WSiC2 (P-4m2) was studied in revPBE, where its DOS within ~0.2 eV of EF equals 0.688 states/eV per atom and its average electron speed at the Fermi level equals 3.957 10⁵ m/s.
IrRu (P-3m1) was studied in PBEsol, where its DOS within ~0.2 eV of EF equals 0.846 states/eV per atom, its average electron speed at the Fermi level equals 5.404 10⁵ m/s, its directionally averaged bare plasma frequency equals 7.993 eV, its ωp (basal plane) equals 8.411 eV, its Drude plasma energy ħω_p along the c axis equals 7.086 eV and its (ρλ)_avg over directions equals 5.167 10⁻¹⁶ Ω m².
ordered NbAs0.5P0.5 (P-6m2) was studied in PBE, where its DOS within ~0.2 eV of EF equals 0.236 states/eV per atom and its average electron speed at the Fermi level equals 2.996 10⁵ m/s.
tr3-CaSi2 (+2.4% [1-100] uniaxial strain, lateral dimensions fixed) was studied in LDA, where its DOS within ~0.2 eV of EF equals 0.250 states/eV per atom and its average electron speed at the Fermi level equals 4.163 10⁵ m/s.
Within r²SCAN+SOC, Nb2Ru3Ti (P4/mmm) is found to have a DOS within ~0.2 eV of EF of 0.919 states/eV per atom.
Within PBEsol, Fe2SbTe (P-6m2) is found to have a DOS within ~0.2 eV of EF of 0.776 states/eV per atom, an average electron speed at the Fermi level of 3.399 10⁵ m/s, a spin polarization ratio near the Fermi energy of -20.31 %, an arithmetic mean of the Voigt and Reuss shear moduli of 70.83 GPa, a Hill Young's modulus EH of 178.3 GPa and a second-order elastic constant C11 of 192.4 GPa.
Within PBEsol, TiMo (P21/m) is found to have a DOS within ~0.2 eV of EF of 1.134 states/eV per atom, an average electron speed at the Fermi level of 3.295 10⁵ m/s, a directionally averaged bare plasma frequency of 5.316 eV and a (ρλ)_avg over directions of 7.426 10⁻¹⁶ Ω m².
γ-VH2 (Fm-3m) was studied in PBEsol, where its DOS within ~0.2 eV of EF equals 0.458 states/eV per atom, its average electron speed at the Fermi level equals 3.475 10⁵ m/s, its arithmetic mean of the Voigt and Reuss shear moduli equals 96.72 GPa, its Hill Young's modulus EH equals 248.2 GPa, its second-order elastic constant C11 equals 311.2 GPa and its second-order elastic constant C12 equals 130.4 GPa.
Within PBE, NaCl-type LaP is found to have a DOS within ~0.2 eV of EF of 0.075 states/eV per atom.
Within PBE+D3(BJ), a two-dimensional crystal of Bi3N4 (bilayer, 180° twist, N on top of N) is found to have a DOS within ~0.2 eV of EF of 0.449 states/eV per atom and a bilayer binding energy of 7.414 J/m².
Experimentally, AlRu (Pm-3m) at ambient pressure has a shear modulus of 106 GPa (polycrystal, experimental column of Table 8) and a Young's modulus of 267 GPa. B2 AlRu (at 6 GPa) was studied in PBEsol, where its DOS within ~0.2 eV of EF equals 0.745 states/eV per atom, its average electron speed at the Fermi level equals 5.859 10⁵ m/s, its arithmetic mean of the Voigt and Reuss shear moduli equals 126.6 GPa, its Hill Young's modulus EH equals 324.2 GPa, its second-order elastic constant C11 equals 377.2 GPa and its second-order elastic constant C12 equals 180.9 GPa.
Within LDA, VPd2 (Immm) is found to have a DOS within ~0.2 eV of EF of 0.800 states/eV per atom and an average electron speed at the Fermi level of 4.142 10⁵ m/s.
Within PBEsol, C2HfNb (R-3m) is found to have a DOS within ~0.2 eV of EF of 0.313 states/eV per atom, an average electron speed at the Fermi level of 6.447 10⁵ m/s, a directionally averaged bare plasma frequency of 5.718 eV, an ωp (basal plane) of 5.625 eV, a Drude plasma energy ħω_p along the c axis of 5.898 eV and a (ρλ)_avg over directions of 10.57 10⁻¹⁶ Ω m².
C15 Ir2Y was studied in PBE, where its DOS within ~0.2 eV of EF equals 0.594 states/eV per atom.
Within PBE, Hf2Pd (I4/mmm) (+0.5% equibiaxial strain in (001)) is found to have a DOS within ~0.2 eV of EF of 0.613 states/eV per atom, an average electron speed at the Fermi level of 4.747 10⁵ m/s, an E_strain of 0.477 meV per atom and a half-trace of the in-plane stress tensor (compression negative) of 0.856 GPa.
Within r2SCAN, hexagonal B2V is found to have a DOS within ~0.2 eV of EF of 0.379 states/eV per atom and an average electron speed at the Fermi level of 5.139 10⁵ m/s.